First-principles data

formula  symmetry  case  measured  functional  remark  result
monoclinic C6H5AlO6P2  P2_1/c, no. 14  -  volume 10.54 Å³/atom (295 K, diffraction)  r²SCAN+rVV10  -  cell volume per atom 10.2 Å³/atom
TaNbCr4  F-43m  -  -  MACE-MPA-0 (machine-learned potential)  -  VRH shear modulus G 72.88 GPa; Young's modulus (Voigt–Reuss–Hill average) 196.0 GPa; elastic stiffness constant C11 296.8 GPa; elastic stiffness constant C12 167.2 GPa; elastic stiffness constant C44 78.81 GPa; Poisson's ratio (Hill) 0.345
monoclinic CdZnTe2  Cm, no. 8  Te-on-Cd antisite (TeCd), 2a position with (x, y, z) = (0, 0, 0)  -  r²SCAN+rVV10 with HSE06 band edges  further charges may be stable  unpaired-electron count n_unp at a net charge of +2 0.00; unpaired-electron count n_unp at a net charge of +1 1; unpaired-electron count n_unp at a net charge of 0 0.00; unpaired-electron count n_unp at a net charge of -2 0.00
tetragonal TlAgO2  I4/mmm, no. 139  -  -  DFT-r2SCAN  -  cell volume per atom 17.8 Å³/atom